NiCu5Zn in Cm was studied in r2SCAN, where its B0 equals 164 GPa. Ca2Ag2BiSb in Pm was studied in r2SCAN+rVV10, where its theoretical band gap including spin-orbit coupling equals 0.00 eV. Ag3Bi3MnSe8 in R-3m was studied in r2SCAN+rVV10, where its volume per atom equals 24.9 Å³/atom. Within r2SCAN, a random solid solution of YNi0.524Pd0.476Al in P-62m is found to have a volume per atom of 18.9 Å³/atom. The (11-1) surface of AgAlSeS in Cc (Ag-terminated, with S beneath, from the bulk band edges) was studied in HSE06, where its surface electron affinity χ equals 3.59 eV. The (100) surface of SrMgAg5 in I-4m2 (10.8 Å film) was studied in r2SCAN+SOC, where its WF equals 3.86 eV. Within r2SCAN, InGa in P21/m is found to have a modulus of the gallium nuclear quadrupole coupling e²Qq/h of 10.6 MHz and a Ga NQR frequency ν_NQR (highest line) of 6.11 MHz. Mg3Ir2Si in Fd-3m was studied in r2SCAN, where its stiffness matrix element C11 equals 219 GPa, its stiffness matrix element C12 equals 87.1 GPa and its stiffness matrix element C44 equals 74.3 GPa. Within r2SCAN, Hf3Ge2Nb2N4 in P-6m2 is found to have a theoretical E_gap of 0.00 eV. In experiments on TiO2 (rutile, P42/mnm), the highest zone-centre phonon is 826 cm⁻¹ (Raman). Within r2SCAN, TiO2-II in Pbcn (remark: without LO-TO splitting) is found to have a highest-frequency Γ mode without LO–TO splitting of 822 1/cm. Within r2SCAN+rVV10, PuH2Br6 in C2/c is found to have a Br 4p-band center vs. VBM (occupied states) of -1.41 eV. The (001) surface of La2ScCrS6 in P2_1/c (terminated by a half-occupied layer of La2S2, with 2 S, ScCr, 2 S and La2S2 beneath, from the bulk band edges) was studied in HSE06, where its surface IP equals 5.27 eV. R-3m SrSn2As2(0001) on Imma MgB7(011) was studied in r2SCAN+rVV10 (remark: this method failed a lab check: work of separation), where its separation work equals 1.26 J/m². TiPd3Cu in Cmcm was studied in r2SCAN, where its modulus of the copper nuclear quadrupole coupling e²Qq/h equals 22.1 MHz and its Cu NQR frequency ν_NQR (highest line) equals 11.1 MHz. Pu2Cl3F2 in C2/m was studied in r2SCAN+U, where its onset of opposite-spin states below the top of the valence band equals 4.10 eV and its energy separation between the spin-up and spin-down conduction band minima equals 1.69 eV. Within r2SCAN, a neutral Mn vacancy in LaMn2Ge2 in I4/mmm (Mn-rich) is found to have an energy of formation of 1.36 eV.